[DFT (r2SCAN)] trigonal PbBiSbO6 in #163: mean net atomic charge of Pb from Bader analysis = 2.16 e, mean net atomic charge of Bi from Bader analysis = 2.10 e, mean net atomic charge of Sb from Bader analysis = 3.03 e, mean net atomic charge of O from Bader analysis = -1.21 e
[hybrid DFT (HSE06)] orthorhombic LiCaAs in #62: cell volume per atom = 20.5 A^3/atom
[DFT (r2SCAN)] Sc2Zn2Ge3 in C2/m: Fermi-level DOS projected onto Sc 3d orbitals (per eV per Sc atom) = 0.44, Fermi-level DOS projected onto Zn 3d orbitals (per eV per Zn atom) = 0.014, Fermi-level DOS projected onto Ge 4s orbitals (per eV per Ge atom) = 0.013, Fermi-level DOS projected onto Ge 4p orbitals (per eV per Ge atom) = 0.34
[an optimally tuned hybrid with spin-orbit coupling] chalcopyrite AgGaTe2: calculated electronic band gap = 1.15 eV; vs expt.: band gap 1.32 eV
[DFT (r2SCAN)] orthorhombic YIrGe2 in #71: elongation of the equilibrium morphology = 1.24, ECS flatness = 1.082, fractional area of the dominant set of symmetry-equivalent faces on the Wulff polyhedron = 32 %, mean specific surface energy of the Wulff polyhedron = 1.36 J m⁻², 5 nm particle formation energy = -0.668 eV per atom, ECS sphericity = 0.94
[DFT (r2SCAN)] orthorhombic MnPd5Cu6 in #71: Fermi-level DOS projected onto Mn 3d orbitals (per eV per Mn atom) = 0.14, Fermi-level DOS projected onto Pd 4d orbitals (per eV per Pd atom) = 0.21, Fermi-level DOS projected onto Cu 3d orbitals (per eV per Cu atom) = 0.12
[r2SCAN+U] Li2TiV3O8 in R-3m: calculated width of the forbidden gap in the insulating spin sub-band = 3.28 eV
[r2SCAN+SOC] zircon-type LaVO4, CB electrons: Seebeck coefficient at 600 K and a carrier concentration of 1e+18 cm⁻³ = -615 μV/K, Seebeck coefficient at 600 K and a carrier concentration of 1e+19 cm⁻³ = -417 μV/K, Seebeck coefficient at 600 K and a carrier concentration of 1e+20 cm⁻³ = -226 μV/K, Seebeck coefficient at 600 K and a carrier concentration of 1e+21 cm⁻³ = -77 μV/K
[hybrid DFT (HSE06)] trigonal NaSrRhF6 in #149: ΔHf = -2.87 eV per atom
[DFT (r2SCAN)] cristobalite-type BPO4: strongest IR peak position = 1074 cm-1, IIR of the strongest band = 1792 km/mol, sum of infrared (IR) band intensities = 5994 km/mol, ωLO,max = 1273 cm-1
[DFT (r2SCAN)] orthorhombic V3FeN in #63: cell volume per atom = 11.2 A^3/atom
[HSE06+SOC] orthorhombic Rb2O2 in #71, CB electrons: peak relaxation-time-normalized power factor at 300 K = 7.3 ×10¹⁰ W/(m K² s), peak relaxation-time-normalized power factor at 600 K = 18 ×10¹⁰ W/(m K² s), peak relaxation-time-normalized power factor at 900 K = 29 ×10¹⁰ W/(m K² s)
[hybrid DFT (HSE06)] (001)-oriented tetragonal CaSnS2 surface in #129, 11.4 Å thick film: surface formation energy = 0.09 J m⁻²
[r2SCAN+rVV10] BiScO3(010)/Ag2SeO4(011): shortest distance across the interface = 2.14 Å
[DFT (r2SCAN)] orthorhombic LiNb2O5 in #63, slab: large (remark: −1.51 eV on another face): N2 adsorption energy (r2SCAN) = -1.86 eV
[r2SCAN+rVV10] melt-quenched amorphous aluminum silicon potassium oxide (Si/(Al+Si+K) = 0.23, K/(Al+Si+K) = 0.2) (remark: a learned potential made the glass; the cells have voids): mass density (ρ) = 2.51 g/cm³
[DFT (r2SCAN)] tetragonal Sr2InSi2 in #127: density of states at the Fermi level = 0.36 per eV per atom
[DFT (r2SCAN)] B2 LaAg: average Bader volume of La = 25.0 Å^3, average Bader volume of Ag = 30.6 Å^3
[hybrid DFT (HSE06)] monoclinic Zr3TiNb4O12N4 in #8: high-frequency relative permittivity = 5.60, frequency of the lowest-lying optic mode at the zone centre = 23 cm-1, ω_max(Γ) with LO–TO splitting = 918 cm-1
[HSE06+SOC] Ba2PdS3 in Immm: smallest eigenvalue of the electron effective-mass tensor = 0.092 m_0, largest eigenvalue of the electron effective-mass tensor = 2.0 m_0, electron density-of-states effective mass = 0.46 m_0, Nc at 300 K = 7.9e+18 per cm³, valence-band hole effective mass = 1.9 m_0, smallest principal hole effective mass = 0.94 m_0
[DFT (r2SCAN)] orthorhombic Ca2InAlS5 in #36: electron band mass = 0.86 m_0
[DFT (r2SCAN)] monoclinic CaLa2TiO6 in #14: Pugh's ratio B/G = 2.15, longitudinal elastic wave velocity (vl) = 6.57 km/s, transverse sound velocity = 3.52 km/s, mean sound speed = 3.93 km/s, Debye temperature = 490 K, minimum lattice thermal conductivity κ_min = 1.3 W/(m K)
[r2SCAN+rVV10] monoclinic Th(NO3)2(OH)2·2H2O in #15: 46 component of the elastic stiffness tensor in Voigt notation = -0.9 GPa
[DFT (r2SCAN)] monoclinic Ba2TaN3 in #15, Ta 4f core level, reference: tantalum, in space group 229: binding energy below the valence band edge = 22.08 eV, BE shift = 0.48 eV, core-level shift in the initial-state approximation = -0.92 eV, relaxation contribution to the binding energy shift = 1.39 eV
[DFT (r2SCAN)] double perovskite Ca2GaNbO6: closest Ga–O contact distance = 1.98 Å, closest Nb–O contact distance = 1.98 Å, closest Ca–O contact distance = 2.34 Å
[DFT (r2SCAN)] tetragonal LiGeBO4 in #82 (remark: signs depend on the cell's orientation): ionic Pockels tensor component r51^ion = -0.56 pm/V, ionic Pockels tensor component r13^ion = -0.51 pm/V, ionic Pockels tensor component r41^ion = -0.17 pm/V, ionic Pockels tensor component r63^ion = -0.46 pm/V
[DFT (r2SCAN)] cubic NaMn7O12: maximum local moment m_max = 3.33 μB, magnetization = 1.56 T, magnitude of the spin polarization at the Fermi level = 100 %
[DFT (r2SCAN)] Ti3CuO in Cmcm: plasma frequency ωp = 2.9 eV, square root of the mean-square Fermi velocity = 0.23 ×10⁶ m/s, density of states at the Fermi level for both spins = 0.77 per eV per atom, λep = 0.58, transport electron-phonon coupling constant = 0.69, λtr-weighted median phonon energy = 19 meV
[r2SCAN+rVV10] tetragonal NiO in #87: calculated density = 6.031 g/cm³, average nearest-neighbour interatomic distance = 1.871 Å, a = 6.687 Å, cell parameter along the c axis = 3.679 Å, mean bond length between the Ni site and its 3 nearest neighbours = 1.882 Å; vs expt.: NiO (Fm-3m): density 6.8 g/cm³ (theoretical density)
[DFT (r2SCAN)] orthorhombic Sr2SiO4 in #70: dimensionless Fröhlich coupling strength for electrons = 2.35, polaron binding energy for electrons = 137 meV, electron-polaron mass m_pol = 0.70 m_0, mean energy of the longitudinal polar phonons = 56 meV
[hybrid DFT (HSE06)] amorphous HfO2, Sn on Hf's site (remark: this method failed its lab check; a learned potential made the glass): standard deviation of the (0/-1) charge transition level above the VBM across sites = 0.37 eV, standard deviation of the (-1/-2) charge transition level above the VBM across sites = 0.16 eV, standard deviation of the (0/-2) charge transition level above the VBM across sites = 0.13 eV
[hybrid DFT (HSE06)] orthorhombic Ta2PdS5 in #63: calculated direct band gap = 0.52 eV, calculated electronic band gap Eg with SOC included = 0.50 eV, calculated smallest direct gap including spin–orbit coupling (SOC) = 0.50 eV